Computed values

compound  space group  system  functional  remark  result  observed
Ba₂InO₁₁V₃  P2₁/c, No. 14  -  G₀W₀@r2SCAN  -  smallest vertical quasi-particle gap at the G₀W₀ level with an r²SCAN reference 5.55 eV; ΔEg (direct minus fundamental, G0W0 from r²SCAN) 0.03 eV  -
Hf₄Nb₃  I4/mmm, No. 139  -  PET-OMat-S (machine-learned potential)  -  incompressibility 115 GPa  -
non-crystalline Zn₀.₆Sn₀.₃In₀.₁O₁.₃₅  -  -  r2SCAN+rVV10  a learned potential made the glass  density 6.103 g/cm^3; Young modulus 112.948 GPa; average cation coordination number 4.864; avg. bond length 2.040 Å; formation energy per atom (E_form) -1.656 eV atom⁻¹  -
T-yttrium orthoniobate  -  niobium-on-yttrium antisite defect  r2SCAN with HSE06 band edges  further charges may be stable  ε(+2/+1) − Ev 3.47 eV; Ec − ε(+2/+1) 1.99 eV; Ec − ε(+1/0) 1.40 eV  -
β-trisilicon tetranitride  -  titanium–carbon defect pair (Ti_Si–C_Si)  PBE0  -  binding energy Eb (positive means attraction) for C_Si⁺¹ + Ti_Si⁰ -> (C_Si-Ti_Si)⁺¹ 0.64 eV; binding energy Eb (positive means attraction) for C_Si⁰ + Ti_Si⁰ -> (C_Si-Ti_Si)⁰ 0.31 eV; binding energy Eb (positive means attraction) for C_Si⁰ + Ti_Si⁻¹ -> (C_Si-Ti_Si)⁻¹ 0.56 eV; binding energy Eb (positive means attraction) for C_Si⁻¹ + Ti_Si⁻¹ -> (C_Si-Ti_Si)⁻² 0.69 eV; binding energy Eb (positive means attraction) for C_Si⁻² + Ti_Si⁻¹ -> (C_Si-Ti_Si)⁻³ -0.01 eV  -
CoS (cobalt monosulfide)  F-43m, No. 216  -  DFT (PBEsol)  -  heat of formation -0.41 eV atom⁻¹  CoS (P63/mmc): formation enthalpy = -82.8 kJ/mol
Al₂Ni₅Zn  Cmmm, No. 65  -  G₀W₀@r2SCAN  -  inelastic lifetime τ of 2 eV electrons in the G0W0 approximation 7.4 fs; inelastic mean free path (IMFP) of 2 eV electrons from G₀W₀ 7.9 nm; inelastic mean free path (IMFP) of 5 eV electrons from G₀W₀ 2.1 nm; G0W0 hole lifetime at 2 eV 2.5 fs; hole IMFP at 2 eV (G0W0) 0.3 nm  -
Br₄MnV  P2/m, No. 10  -  r2SCAN+U+rVV10  -  largest local spin moment inside an integration sphere 4.54 μB  -
RuB (ruthenium monoboride)  I4₁md, No. 109  -  DFT (r2SCAN)  -  Ru 4d projected DOS at the Fermi level (states/eV per Ru atom) 1.07; B 2p projected DOS at the Fermi level (states/eV per B atom) 0.12  -
Fe2MnGa  P4/mmm  -  DFT (r2SCAN)  -  Fe 3d projected DOS at the Fermi level (states/eV per Fe atom) 0.65; Mn 3d projected DOS at the Fermi level (states/eV per Mn atom) 0.61; Ga 4s projected DOS at the Fermi level (states/eV per Ga atom) 0.031; Ga 4p projected DOS at the Fermi level (states/eV per Ga atom) 0.20  -
Cu₇Rh  P-6m2, No. 187  7.5 GPa  GFN1-xTB (tight binding)  -  volume per atom 14.0 Å^3/atom  -
La₂S₃Y₂  C2/m, No. 12  -  r2SCAN+rVV10  -  La 5d electron count per atom (filled states) 2.2; La 4f electron count per atom (filled states) 0.2; barycentre of the filled part of the La 4f band referenced to the Fermi energy -2.47 eV; Y 4d electron count per atom (filled states) 2.0; barycentre of the filled part of the Y 4d band referenced to the Fermi energy -2.68 eV; S 3p electron count per atom (filled states) 4.5  -
Ga₂Ge₂KLi₂  R-3m, No. 166  -  DFT (r2SCAN)  -  hyperbolic bandwidth 0.00 eV; average interband ε₂ between 800 and 2500 nm 5.5  -
As₂Ba₂Cd  Cmc2₁, No. 36  -  r2SCAN+rVV10  -  energy above the ground-state hull 0.0 meV per atom; E_coh 3.54 eV atom⁻¹; density 5.53 g/cm^3  -
bcc K(100)/tetragonal NiSi₃P₄(100) interface, lattice match 2  -  -  r2SCAN+rVV10 with HSE06 band edges  this method failed a lab check: a barrier's change between two metals on one substrate  ΦBn 0.625 eV; ΦBp 0.288 eV  -
Ni3Al  P63/mmc  -  DFT (r2SCAN)  -  Ni 3d projected DOS at the Fermi level (states/eV per Ni atom) 0.80; Al 3p projected DOS at the Fermi level (states/eV per Al atom) 0.15  -
Cs₄S₅W  P2₁, No. 4  -  DFT (r2SCAN)  -  volume per atom 41.5 Å^3/atom  -
Mn₃O₂₄P₆Sb  R3, No. 146  -  r2SCAN+U  -  Bader volume averaged over Mn sites 6.5 Å³; Bader volume averaged over Sb sites 8.3 Å³; Bader volume averaged over P sites 2.7 Å³; Bader volume averaged over O sites 14.9 Å³  -
perovskite GaO₃Y  Pnma, No. 62  pH: 7  a Pourbaix diagram (r2SCAN, with tabulated energies of ions and oxides)  -  energy above the Pourbaix hull at pH = 7 and E = 1.23 V 0.08 eV atom⁻¹; atomic fraction lost to dissolution or gas evolution at pH 7 and 1.23 V (excluding O and H) 50 %; volume of oxygen-bearing solid decomposition products relative to the original volume at 1.23 V and pH 7 0.5  -
SeTeZn₂  R3m, No. 160  -  r2SCAN and r2SCAN+rVV10  signs depend on the cell's orientation  ionic contribution to the electro-optic coefficient r33 0.25 pm/V; ionic contribution to the electro-optic coefficient r22 0.14 pm/V; ionic contribution to the electro-optic coefficient r13 0.13 pm/V; ionic contribution to the electro-optic coefficient r51 0.10 pm/V  -
La2Sc4As2S  Cm  -  DFT (PBEsol)  -  volume per atom 23.1 Å^3/atom  -
GeMnO  Cm, No. 8  -  hybrid DFT (HSE06)  -  calculated band gap 0.00 eV  -
C₁₂H₁₀CoN₄O₆V₂  P-1, No. 2  -  hybrid DFT (HSE06)  -  calculated minimum direct energy gap 3.10 eV  -
Ga₉Ir₃Sm₂  Cmcm, No. 63  (010) slab  DFT (r2SCAN)  -  workfunction 3.64 eV  -